r2SCAN run on tetragonal Rb₃ZnH₅ (space group I4/mcm, tetragonal) finished: density = 3.05 g/cm³, energy above competing phases = 0 meV/atom, cohesive energy = 2.02 eV/atom
r²SCAN+U run on tetragonal Mn₅H₂F₈ (space group I4₁md, tetragonal) finished: largest atomic moment = 4.25 μB, magnetisation = 0.00 T, lead of parallel spins over the best other order = -29 meV per magnetic atom
r2SCAN run on galena (PbS) (space group Fm3̄m, cubic), +3% isotropic strain within the (001) plane finished: volume = 28 Å³/atom; vs lab value: unstrained PbS (Fm-3m): volume = 25.91 Å³/atom (150 K, diffraction)
PBEsol run on NaCrO2 (space group C2/m), neutral O interstitial, 32-atom cell finished: net spin moment of the cell = 0.000 μB, largest spin moment on one atom = 2.678 μB
r2SCAN run on beta-LiGaO₂ finished: density = 4.21 g/cm³, energy above competing phases = -87 meV/atom, cohesive energy = 4.74 eV/atom; vs lab value: density = 4.19 g/cm³ (orthorhombic, class 2mm)
r²SCAN+U run on triclinic CoFe₃O₆ (space group P1̄, triclinic) finished: magnetisation = 0.11 T, lead of parallel spins over the best other order = -266.2 meV per magnetic atom
PBEsol run on trigonal Sn₂Sb₁₂P₇ (space group P3̄, trigonal), wavelength: 633, thickness: 10 finished: yellowness b* = 2, chroma C* = 2, share of sunlight that a flat surface absorbs = 21 %, transmittance of daylight through a film 10 nm thick = 14 %, width of the hyperbolic range of photon energy = 0.00 eV, contrast of the reflectance between polarisations at 633 nm = 1 points
optB86b-vdW run on monoclinic TeSe₅ (space group C2, monoclinic) finished: volume = 26 Å³/atom
HSE06 run on trigonal MgAl₂Si₂C₄ (space group P3̄m1, trigonal) finished: computed least direct gap = 3.79 eV
PBEsol run on cubic Pb₂Si (space group Fm3̄m, cubic) finished: density = 8.641 g/cm³, mean distance to the nearest neighbour = 3.023 Å, lattice constant a = 6.980 Å, mean distance from the Pb site to its 4 nearest neighbours = 3.023 Å
r²SCAN+rVV10 run on hexagonal Hf₅NiSb₃ (space group P6₃/mcm, hexagonal) finished: net moment = 0.0 μB/atom
r2SCAN run on tetragonal YbCo₂Si₂ (space group I4/mmm, tetragonal) finished: density = 8.08 g/cm³, energy above competing phases = -102 meV/atom, cohesive energy = 4.84 eV/atom, states at Fermi level = 0.81 per eV per atom